First-principles data

According to MACE-MPA-0 (machine-learned potential), Lu2Ge2O7 (C2/m) has a volume of 14 Å³ per atom. Experimentally, Lu2Ge2O7 (P41212) has a volume of 12.57 Å³/atom (diffraction). According to DFT-HSE06, wurtzite-stannite Cu2HgGeS4 (Pmn2_1, No. 31) (at 8 GPa) has a volume of 18 Å³ per atom. In experiments on Cu2HgGeS4 (I-42m) at ambient pressure, the volume is 19.84 Å³/atom (diffraction). According to r²SCAN+rVV10, NiIr2Se5 (Cmcm, No. 63) has a volume of 21 Å³ per atom. At the MACE-MPA-0 (machine-learned potential) level, Ga2BN3 (Imm2, No. 44) (at 2.5 GPa) shows a volume of 9 Å³ per atom. At the r²SCAN+rVV10 level, Cs2BaSnO4 (I-4, No. 82) shows a volume of 24 Å³ per atom. According to DFT-PBEsol, Fe13Ge3 (Pm-3m, No. 221) (uniaxially strained by -1.5% along [110]) has a volume of 11 Å³ per atom. At the vdW-DF-C09 level, CuAgSe4O10 (P-1) shows a volume of 14 Å³ per atom. According to r²SCAN+rVV10, RbDyS2 (R-3m, No. 166) has a volume of 27 Å³ per atom. Experiment gives RbDyS2 (R-3m) a volume of 27.22 Å³/atom (293 K, diffraction). At the HISS level, Sb2InSn (P4/mmm, No. 123) ((001) in-plane biaxial strain of -3%) shows a volume of 27 Å³ per atom. At the MACE-MPA-0 (machine-learned potential) level, SrPtTeO6 (P312, No. 149) ((0001) in-plane biaxial strain of -3%) shows a volume of 14 Å³ per atom. At the DFT-r2SCAN level, IrPSe (Pbca, No. 61) shows a volume of 17 Å³ per atom. According to DFT-r2SCAN, Y2Ni2Cu3 (C2/m, No. 12) has a volume of 16 Å³ per atom. According to HISS, CsTlK2I4 (P2/m, No. 10) has a volume of 48 Å³ per atom. At the r²SCAN+rVV10 level, a random alloy of GaS0.114Te0.886 (P6_3/mmc, No. 194) shows a volume of 30 Å³ per atom. According to DFT-r2SCAN, CoFe2Te3 (Imm2, No. 44) has a volume of 28 Å³ per atom. According to DFT-PBEsol, Ni3Fe2Co3 (Pm) (remark: doubtful: the run may have ended in a false, metastable or unconverged electronic or spin state) has a volume of 10 Å³ per atom. According to DFT-r2SCAN, Zr2FePtBi2 (I-42d, No. 122) has a volume of 21 Å³ per atom. According to r²SCAN+rVV10, Ga2GeSbAs (Imm2, No. 44) has a volume of 25 Å³ per atom. According to DFT-HSE06, AsPO5 (P2_12_12_1, No. 19) has a volume of 11 Å³ per atom. In the lab, AsPO5 (P212121) shows a volume of 11.14 Å³/atom (diffraction). At the DFT-r2SCAN level, Y5CoSe4 (I4/m) shows a volume of 24 Å³ per atom. According to DFT (LDA), NaAgTe (P4/nmm, No. 129) has a volume of 24 Å³ per atom. According to DFT-r2SCAN, LiCeZr2N4 (Cmcm, No. 63) has a volume of 12 Å³ per atom. According to revTPSS, Pd4Ag3 (R-3m, No. 166) has a volume of 15 Å³ per atom. According to DFT-r2SCAN, Sr2Mg3InSn4 (P-4m2, No. 115) has a volume of 29 Å³ per atom. At the DFT-r2SCAN level, La3WO6(BO3) (P63) shows a volume of 14 Å³ per atom. When it is measured, the volume is 13.25 Å³/atom (diffraction). At the DFT-HSE06 level, Rh4Fe (R-3m) (remark: doubtful) shows a volume of 14 Å³ per atom. According to r²SCAN+rVV10, TlPbI2Cl (Cmcm, No. 63) has a volume of 37 Å³ per atom. At the SG4 level, TaP (I4_1md, No. 109) (uniaxially strained by -1.6% along [110]) shows a volume of 15 Å³ per atom. According to DFT-r2SCAN, MoSn3S6Se2 (C2/m) (at 3 GPa) has a volume of 23 Å³ per atom. At the GFN1-xTB (tight binding) level, GaAlP2 (P3m1) (+2% uniaxial strain along [11-20]) shows a volume of 22 Å³ per atom. At the DFT-r2SCAN level, SrNbRuAs2 (I-4m2) shows a volume of 21 Å³ per atom. At the rev-vdW-DF2 level, CuO (Cmce, No. 64) shows a volume of 10 Å³ per atom. As measured, CuO (C2/c) has a volume of 9.85 Å³/atom (diffraction).